Calculated properties

[r2SCAN] CaSi2 in I4_1/amd, No. 141: E_f = -0.40 eV atom⁻¹; vs expt.: CaSi2 (6-layer polytype, R-3m): formation enthalpy -113.4 kJ/mol (powder, 298 K, Knudsen effusion mass spectrometry and microbalance)
[r2SCAN] LiCuCoF6 in P42nm: mass density = 4.26 g/cc, E_hull (compound itself excluded from the hull) = 5 meV atom⁻¹, atomisation energy per atom = 4.01 eV atom⁻¹
[PBE] Sc2InGaO6 in P-6m2: effective mass of electrons = 0.40 mₑ
[PBEsol] NbWC2 in P-6m2, No. 187: phonon-limited basal-plane resistivity at 300 K = 21.84 μΩ cm, phonon contribution to the c-axis resistivity at 300 K = 98.14 μΩ cm, electron-phonon coupling strength λ = 0.539, average distance an electron travels between collisions at 300 K = 4.708 nm
[r2SCAN+rVV10] SrNH in R3m: orientation-averaged dn/dp = 3.00 10⁻³ per GPa, largest stress-optical coefficient = 13.7 per TPa, highest AO figure of merit for longitudinal acoustic waves = 1.74 10⁻¹⁵ s³/kg, max. Brillouin FOM (n⁷p²/ρv) = 98.0 10⁻⁹ m² s/kg
[optB86b-vdW] zinc-blende Si0.5Ge0.5 in F-43m, No. 216, at 1.5 GPa: hole effective mass (harmonic mean over directions) = 0.150 mₑ
[r2SCAN+U+rVV10] FeOBr in Pca2_1, No. 29: ferromagnetic stabilization energy relative to the lowest competing magnetic order = -197.3 meV per magnetic atom
[r2SCAN] Th2Si(P2O7)3 in P6_3/m, No. 176: electronic part of the relative permittivity (ε_el) = 2.52, lowest Γ-point optical vibrational wavenumber = 35 cm-1, highest optical phonon frequency for q → 0 including the nonanalytic term = 1286 cm-1
[r2SCAN, of the electrons alone, at long wavelengths] SnICl in P21/c: birefringence δ = 0.093, refraction index = 2.402
[r2SCAN] zinc-blende AlAs in F-43m, +0.8% biaxial strain in the (111) plane: effective mass of electrons = 0.32 mₑ; vs expt.: unstrained AlAs (F-43m): electron mass 0.35 m_e (density-of-states, approximate)
[PBE+D3(BJ)] Sb2SSeTe in R3m, No. 160, 2D slab, 3 layers: cleavage energy = 0.43 J/m^2
[vdW-DF-cx] BaGeCl4 in P2_1, No. 4: mass density = 3.60 g/cc